DFT results

r2SCAN predicts that Li7Pd4Ga5 (P-43m) has an average volume per atom of 14 Å³ per atom.
GFN1-xTB (tight binding) predicts that c-BN (+3% biaxial strain in the (110) plane) has an average volume per atom of 6 Å³ per atom. Experiment gives unstrained BN (F-43m) a volume of 5.91 Å³/atom (diffraction).
PBEsol predicts that ScInN2 (R3m) (at 10 GPa) has an average volume per atom of 14 Å³ per atom.
r2SCAN+rVV10 gives CsLiHgS2 (Cmme) an average volume per atom of 27 Å³ per atom.
PBEsol gives wurtzite HgS (P63mc) an average volume per atom of 26 Å³ per atom. Measurements on HgS (F-43m) find a volume of 25.05 Å³/atom (diffraction).
LDA predicts that B2 AuZn has an average volume per atom of 15 Å³ per atom. As measured, it has a volume of 15.58 Å³/atom (diffraction).
PBEsol predicts that K3Sc2V3O12 (Ia-3d) has an average volume per atom of 14 Å³ per atom.
PBEsol gives Hf2Ti2Si3Ge (Pm) an average volume per atom of 16 Å³ per atom.
r2SCAN gives Cu5In2Al3O10 (P-1) an average volume per atom of 11 Å³ per atom.
r2SCAN+rVV10 predicts that demicheleite-(Br) (BiSBr) (Pnma) has an average volume per atom of 27 Å³ per atom. When BiSBr (Pnma) is measured, the volume is 26.00 Å³/atom (diffraction).
optB88-vdW gives LaBi2O4Cl (P4/mmm) (remark: doubtful: the cell isn't fully relaxed) an average volume per atom of 19 Å³ per atom.
LDA predicts that IrSnAs (Pmn2_1) has an average volume per atom of 19 Å³ per atom.
r2SCAN+rVV10 predicts that Th2PoTe (P4/mmm) has an average volume per atom of 29 Å³ per atom.
SCAN gives NbCu (P63/mmc) an average volume per atom of 16 Å³ per atom.
SevenNet-0 (machine-learned potential) predicts that B2 ZrRu (Pm-3m) has an average volume per atom of 18 Å³ per atom. Experimentally, it has a volume of 17.16 Å³/atom (diffraction).
r2SCAN gives Sc2TlN (P6_3/mmc) an average volume per atom of 17 Å³ per atom.
r2SCAN predicts that KLiOs2O6 (P6_3/mmc) has an average volume per atom of 13 Å³ per atom.
r2SCAN gives Ti2Rh (I4/mcm) an average volume per atom of 17 Å³ per atom.
PBEsol predicts that C14 YOs2 has an average volume per atom of 18 Å³ per atom.
r2SCAN gives Hf3TiO8 (Fmm2) an average volume per atom of 11 Å³ per atom.
PBEsol gives ZrTi2HfN4 (P4mm) an average volume per atom of 11 Å³ per atom.
r2SCAN predicts that Ca2NiCd (Cmcm) has an average volume per atom of 24 Å³ per atom.
r2SCAN+U gives HgMnV2O6 (I4/mmm) an average volume per atom of 26 Å³ per atom.
r2SCAN predicts that löllingite (FeAs2) has an average volume per atom of 15 Å³ per atom. Experimentally, it has a volume of 15.23 Å³/atom (diffraction).